Simulation summary

WTi3 (P4/mmm) by MACE-MPA-0 (machine-learned potential) -> atomic volume 16.7 Å^3/atom
tetragonal TlAlCl4 (I41/a, tetragonal) by r²SCAN+rVV10 -> net magnetization 0.00 Bohr magnetons per atom
tetragonal GaAlN2 (P4/mmm, tetragonal), -1% uniaxial strain along [001] by r2SCAN -> calculated VBM–CBM gap 1.74 eV
trigonal ZnRhIO6 (P312, trigonal) by r2SCAN -> density ρ 6.46 g/cm3, decomposition energy (negative if stable) 53 meV/atom, energy of cohesion 3.56 eV atom⁻¹
cubic LiF (Fm-3m, cubic), at 4.5 GPa by PBE+D3 -> atomic volume 7.7 Å^3/atom; vs lab value: LiF (Fm-3m) at ambient pressure: volume 8.17 Å³/atom (diffraction)
D022 VPt3 (I4/mmm) by r2SCAN -> net magnetization 0.00 Bohr magnetons per atom; vs lab value: saturation moment per atom 0.025 μB (4.2 K, high-field magnetization to 150 kOe)
triclinic HgSeO2F (P-1, triclinic) by HSE06 -> calculated VBM–CBM gap 4.36 eV
cubic LiRuGa2 (Fm-3m, cubic) by r2SCAN -> calculated VBM–CBM gap 0.00 eV
KS3Br (R3m) by PBEsol (remark: without LO-TO splitting) -> highest-frequency Γ mode without LO–TO splitting 517 cm⁻¹
tetragonal CsCd4SnAs2 (P4/mmm, tetragonal) by r2SCAN -> atomic volume 28.9 Å^3/atom
rock-salt NaF (Fm-3m) by LDA -> ν (Hill average) 0.249, longitudinal acoustic velocity (polycrystalline average) 6.069 km/s, S-wave velocity of the polycrystalline material 3.508 km/s, Debye temperature (elastic) 512.6 K; vs lab value: Poisson's ratio 0.24, longitudinal speed of sound 5.67 km/s (298 K), transverse speed of sound 3.33 km/s (isotropic speed), Debye temperature 492 K (NaCl structure, 298 K, from elastic constants)
cubic Li (Fm-3m, cubic), +3.6% biaxial strain in the (110) plane, other dimensions held by LDA -> DOS within ~0.2 eV of EF 0.510 states/eV per atom, average electron speed at the Fermi level 7.900 10⁵ m/s, free-carrier plasma energy averaged over all directions 6.435 eV, ρ × λ (directional average) 9.951 10⁻¹⁶ Ω m², energy difference ΔE with respect to the unstrained lattice 4.787 meV/atom, ⟨σ∥⟩ (tension positive) 1.139 GPa; vs lab value: unstrained Li (Im-3m): plasma energy 6.4 eV (Drude fit to optical data)